Calculated properties

Calculations on CsNaCdTe2 [Cccm] with HSEsol yield a calculated minimum vertical gap between the valence and conduction bands of 2.41 eV, a density of 4.78 g/cm3 and an energy relative to competing phases of -14 meV per atom.
Calculations on GaSc₂C₂ [No. 139] with DFT (r2SCAN) yield a density of 4.438 g/cm3, an avg. NN distance r_NN of 2.039 Å, an a of 3.345 Å, a lattice constant c of 12.28 Å and a mean bond length between the Ga site and its 2 nearest neighbours of 1.911 Å.
With PBEsol against the same mixture, we obtain for ordered AuBr₀.₂₅Cl₀.₇₅ [No. 25] (compare: mixture) an E(compound) − E(competing-phase mixture) in PBEsol of 4 meV per atom.
With r2SCAN+rVV10, we obtain for perovskite potassium magnesium fluoride [No. 221] (remark: without LO-TO splitting) a top zone-centre optical mode of 491 cm^-1. When it is measured, the highest zone-centre phonon is 456.7 cm⁻¹ (single crystal, infrared reflectivity at room temperature).
With r2SCAN+rVV10, we obtain for PaOF3 [R3m] a magnetic moment of 0.00 μB/atom.
With DFT (PBEsol), we obtain for MgCu2-type W₂Zr (-1% biaxial strain in the (110) plane) a density of 14.15 g/cm3, an avg. NN distance r_NN of 2.810 Å, a minimum first-shell coordination distance d_min of W of 2.653 Å, a distance from W to its farthest first-shell neighbor of 2.705 Å and an ε_zz (z normal to the (110) plane) of 0.968 %. In experiments on unstrained W2Zr (Cu2Mg type, Fd-3m), the density is 14.31 g/cm³.
With DFT (r2SCAN), we obtain for zinc selenocyanate [No. 19] a cell volume per atom of 23.0 Å3/atom.
With DFT (PBEsol), we obtain for HgSrF₄ [No. 140] a calculated band gap of 2.34 eV.
Calculations on OsU₂C₂ [No. 139] with DFT (r2SCAN) yield an E_form of -0.29 eV/atom.
Calculations on InBaKP₂ [No. 46] with DFT (PBE) yield a calculated minimum vertical gap between the valence and conduction bands of 1.51 eV.
Calculations on Pb2ScTaO6 [Pmm2] with hybrid DFT (HSE06) yield a calculated min. direct gap of 3.822 eV.
Calculations on the (001) Zr₂N surface [No. 136] (8.2 Å film) with DFT (PBEsol) yield a calculated band gap of 0.00 eV.
Calculations on CaY2Ge2Te2 [R-3m] with r2SCAN+rVV10 yield a magnetic moment of 0.00 μB/atom.
Calculations on Sn₂CuNi [No. 194] with DFT (r2SCAN) yield a room-temperature resistivity of 8.3 uOhm cm.
Calculations on Bi₂Sc₃CsTe₂ [No. 156] with DFT (PBEsol) yield a magnetic moment of 0.00 μB/atom.
Calculations on RbClO3 [R3m] with rev-vdW-DF2 yield a calculated band gap of 5.03 eV.